{"compound": "orthorhombic Ca2ZnO3", "space_group": "Cmc2_1, orthorhombic", "system": "Zn on the Ca site, in the growth that favours it most", "method": "r²SCAN with HSE06 band edges", "ΔEf(q = 0) with the Fermi energy at the VBM [eV]": 0.11}
{"compound": "Ta(110) on rock salt-structured HfC(001)", "method": "r²SCAN+rVV10", "ideal work of separation [J m⁻²]": 3.43, "interfacial work of adhesion (bounded above by 2γ of the metal) [J m⁻²]": 3.43, "equilibrium contact angle [degrees]": 78, "interlayer distance at the interface [Å]": 1.83}
{"compound": "rhombohedral Cu6Zn3As4S12", "space_group": "R3, rhombohedral", "system": "Mg on the Cu site, site 9b at 0.04 0.59 0, in the growth that favours it most", "method": "r²SCAN with HSE06 band edges", "remark": "further charges may be stable", "defect formation enthalpy with the Fermi energy at midgap [eV]": 1.10}
{"compound": "tetragonal Sc2NiAgC", "space_group": "P4/mmm, tetragonal", "method": "r2SCAN meta-GGA", "B0 [GPa]": 127}
{"compound": "Nb2RuB2", "space_group": "P4/mnc", "method": "r2SCAN meta-GGA", "density of states at the Fermi energy [per eV per atom]": 0.54}
{"compound": "Han purple (BaCuSi2O6)", "space_group": "I4/mmm, tetragonal", "method": "r²SCAN+U", "cell volume per atom [Å3/atom]": 14, "measured": "BaCuSi2O6 (I41/acd): volume = 13.86 Å³/atom (diffraction)"}
{"compound": "monoclinic BaBiO3", "space_group": "C2/m", "system": "(20-1) surface, ending in half a plane of Bi over 2 O", "method": "r2SCAN meta-GGA", "mean in-plane tensile surface stress [N/m]": 0.9}
{"compound": "AgP15", "space_group": "P-1", "system": "(001) surface, ending in P over 2 P, 2 P, P and P", "method": "r²SCAN+rVV10", "γ_surf [J m⁻²]": 0.2}
{"compound": "tetragonal TaNi9Sb2", "space_group": "P4/mmm, tetragonal", "method": "r2SCAN meta-GGA", "density of states at the Fermi level with spin-orbit coupling [per eV per atom]": 0.47}
{"compound": "orthorhombic LiRh3", "space_group": "Imm2, orthorhombic", "method": "r2SCAN meta-GGA", "E_form [eV/atom]": -0.1}
{"compound": "monoclinic Ag2Hg2I3", "space_group": "C2/m, monoclinic", "method": "r²SCAN+rVV10", "wavelength of the dip in R(λ) [nm]": 390, "reflectance R(λ_dip) [%]": 20}
{"compound": "tetragonal Ba2WMoO8", "space_group": "I-4, tetragonal", "method": "r2SCAN meta-GGA", "B0 [GPa]": 64}
{"compound": "monoclinic MgSiAsP", "space_group": "Cc, monoclinic", "method": "r2SCAN meta-GGA", "principal EFG component Vzz at the As site [×10²¹ V/m²]": -17.4, "As quadrupolar asymmetry parameter ηQ": 0.83, "absolute value of the nuclear quadrupole coupling constant of arsenic [MHz]": 131, "highest pure quadrupole resonance frequency of arsenic [MHz]": 72.6, "principal EFG component Vzz at the P site [×10²¹ V/m²]": -6.63, "P quadrupolar asymmetry parameter ηQ": 0.94}
{"compound": "Mn3OCl5", "space_group": "P-1", "method": "r²SCAN+U+rVV10", "average volume of manganese atoms by Bader partitioning [Å^3]": 10.6, "average volume of oxygen atoms by Bader partitioning [Å^3]": 16.1, "average volume of chlorine atoms by Bader partitioning [Å^3]": 27.5}
{"compound": "monoclinic Sb4(P2Se6)3", "space_group": "P2_1/c, monoclinic", "system": "(001)-oriented surface, outermost layer Se, subsurface Se", "method": "r²SCAN+rVV10", "γ_surf [J m⁻²]": 0.2}
{"compound": "monoclinic Zn2ScO2(PO4)", "space_group": "C2/c, monoclinic", "method": "r2SCAN meta-GGA", "hole effective mass perpendicular to the ab plane [m_e]": 0.77, "b-axis hole effective mass [m_e]": 3.6, "hole effective mass along a [m_e]": 6.0}